Sr2AcCoO5 (space group I4/mcm) by r²SCAN+U → energy separation to the next valence band of the same spin 0.04 eV
Ni2Si (space group P63/mmc, #194), cell parameters taken from Pd2Si by optB86b-vdW → average DOS within approximately ±0.2 eV of the Fermi level 0.777 states/eV per atom, maximum spin magnetic moment on a single atom 0.000 μ_B
BaAu2Zn2 (space group P4/nmm) by r²SCAN → elastic shear modulus 15.6 GPa, Young's modulus E 43.5 GPa, Poisson's ratio 0.39, density 9.69 g/cm3, bulk modulus 65.2 GPa, A_U 2.1
FeMgP2O7 (space group P-1, #2) by r²SCAN+U → C45 -12.7 GPa, C46 1.4 GPa, C56 -2.0 GPa
Ti2Fe3Sb2 (space group R3m) by r²SCAN → average on-site harmonic force constant for titanium 145 N/m, average on-site harmonic force constant for iron 166 N/m, average on-site harmonic force constant for antimony 205 N/m
In0.5625Al0.375Ga0.0625As/InP (substrate: InP(001)) by HSE06 + SOC → conduction band offset of InP with respect to In0.5625Al0.375Ga0.0625As -0.044 eV, valence band offset of In0.5625Al0.375Ga0.0625As with respect to InP 0.257 eV, computed E_g(In0.5625Al0.375Ga0.0625As) 1.172 eV, computed E_g(InP) 1.384 eV
CsLaW2O8 (space group C2/c) by r²SCAN shifted to the HSE06 gap → n (λ = 589 nm, E at 56° to c) 2.07, real part of the refractive index at 589 nm with the electric field 16° off the a axis 2.11, refractive index n_b at 589 nm 2.12
SrRuO3 (010) on a FeP2 (101) substrate by r²SCAN+rVV10 with HSE06 band edges (remark: this method failed a lab check: a barrier's change between two metals on one substrate) → E_c − E_F at the interface 0.53 eV, E_F − E_v at the interface 1.08 eV
Zr2GeN4 (space group Pbam) by r²SCAN → computed bandgap 0.17 eV
La3GeTe2 (space group C2/c, #15) by r²SCAN+rVV10 → free-carrier plasma frequency 3.14 eV, square root of the mean-square Fermi velocity 5.83 ×10⁵ m/s, λ × ρ_0 29.6 ×10⁻¹⁶ Ω m², lowest Drude plasma frequency 3.04 eV, largest intraband plasma frequency 3.30 eV, resistivity–mean free path product along the best axis 26.7 ×10⁻¹⁶ Ω m²
amorphous In56Sn30Ga14 oxide by r²SCAN+rVV10 (remark: a learned potential made the glass) → density 6.608 g/cm3, elastic modulus 111.845 GPa, mean cation coordination number 5.552, average bond length 2.098 angstrom, energy of formation -1.809 eV/atom
PtCo (space group Cm, #8) by r²SCAN → Co 3d PDOS at E_F (states/eV/Co atom) 0.89, Pt 5d PDOS at E_F (states/eV/Pt atom) 0.36
melt-quenched amorphous O60Sc40, interstitial O (O_i) by HSE06 (remark: this method failed its lab check; a learned potential made the glass) → std. dev. of the +1/0 charge transition level (above VBM, over sites) 0.22 eV, std. dev. of the 0/-1 charge transition level (above VBM, over sites) 0.25 eV, std. dev. of the -1/-2 charge transition level (above VBM, over sites) 0.23 eV, std. dev. of the 0/-2 charge transition level (above VBM, over sites) 0.23 eV
C6H22Br4N2Sn (space group P-1), at 2 GPa by rVV10 → computed bandgap 3.69 eV
Ca4Ta2O9 (space group P21/c), ion: Mn2+ by a hybrid's calculation of manganese's light (HSE06 ΔSCF on r²SCAN+U's structure, scaled to measurement) → Mn²⁺ photoluminescence (PL) energy 1.85 eV
Sn2IrNiLa (space group P4/nmm, #129) by r²SCAN → incompressibility 118 GPa
Sr2P7Br (space group P213, #198) by r²SCAN → C11 36.9 GPa, C12 31.0 GPa, C44 13.3 GPa
Li2Ga2Se3Te (space group C2), +2% biaxial strain in the (010) plane, other dimensions held by r²SCAN → lowest zone-center optical phonon frequency (negative if imaginary) 68.27 cm-1, ε_∞ (isotropic average) 5.687, n_avg (long-wavelength limit, mean over directions) 2.385
Mn3Sr4O10 (space group Cmce, #64) by r²SCAN+U shifted to the HSE06 gap → refractive index n_a at 589 nm 2.18, refractive index n_b at 589 nm 2.26, refractive index n_c at 589 nm 2.26
CdAs2 (space group I4122), holes by r²SCAN + SOC (remark: The undoped crystal's own electrons and holes change the coefficient by 10 μV/K or more up to 10¹⁸ per cm³ at 600 K and up to 10¹⁹ at 900 K, and the second set's often at heavier doping and lower temperature too. Those values, of which some even have their sign reversed, hang on the gap, and on giving electrons and holes the same relaxation time. r2SCAN usually makes a gap too narrow. HSE06 gives these bands a gap of 0.93 eV) → maximum S²σ/τ at 300 K 12 ×10¹⁰ W/(m K² s), maximum S²σ/τ at 600 K 32 ×10¹⁰ W/(m K² s), maximum S²σ/τ at 900 K 51 ×10¹⁰ W/(m K² s)
Y6As3P2Se (space group C2/m, #12) by r²SCAN → density of states at the Fermi level 0.16 per eV per atom
Mg2CaBaGe2 (space group P-3m1, #164) by r²SCAN → average on-site harmonic force constant for barium 50 N/m, average on-site harmonic force constant for calcium 74 N/m, average on-site harmonic force constant for magnesium 74 N/m, average on-site harmonic force constant for germanium 72 N/m
TlBC4N4 (space group I41/a, #88), (112) slab by r²SCAN+rVV10 → surface energy γ 0.21 J m⁻²
HgN6 (space group P21/c) by rev-vdW-DF2 → cell length a 3.850 angstrom, unit-cell edge length b 16.47 angstrom, cell length c 7.903 angstrom, density 4.037 g/cm3, avg. NN distance r_NN 1.307 angstrom, interaxial angle β in the conventional cell 110.8 degrees
Mn3V2Ge (space group Immm, #71), double counting: fixed, bands: r2scan, kelvin: 600 by r²SCAN+DMFT at 600 K with a fixed double counting, paramagnetic → computed paramagnetic-phase band gap from dynamical mean-field theory 0.0 eV, largest long-time local moment (z component, paramagnetic DMFT) 0.50 μ_B, largest DMFT instantaneous on-site magnetic moment (z component) 2.01 μ_B
Pd3Zr3Sb4 (space group I-43d, #220) by r²SCAN → incompressibility 123 GPa
Tl2Ta2HP7O24 (space group P21/m, #11) by r²SCAN → effective electron mass in the a direction 0.80 m₀, effective electron mass in the b direction 49 m₀
Ga2AlBP4 (space group P3m1) by r²SCAN → lowest zone-center optical phonon frequency (negative if imaginary) 73.96 cm-1
NbSrAsO6 (space group P312, #149) by r²SCAN → frequency of the strongest IR mode 465 cm-1, integrated intensity of the strongest infrared absorption band 3136 km/mol, total intensity of the IR-active modes 8324 km/mol, ω_LO,max 732 cm-1
AgScSe2 (space group P3m1, #156) by PBEsol → elastic stiffness coefficient c13 56.89 GPa, elastic stiffness coefficient c33 107.0 GPa, elastic stiffness coefficient c44 11.75 GPa, isotropic Poisson ratio (VRH) 0.382, isotropic aggregate V_P 4.026 km/s, shear sound speed (polycrystalline) 1.760 km/s
In2MgSe4 (space group I-42m, #121), (110) biaxial strain, ε = +1.6% by TASK → computed lowest direct bandgap 2.261 eV
Zn6PdSr2 (space group P-3m1, #164) by r²SCAN → Sr 4d PDOS at E_F (states/eV/Sr atom) 0.67, Pd 4d PDOS at E_F (states/eV/Pd atom) 0.17, Zn 3d PDOS at E_F (states/eV/Zn atom) 0.007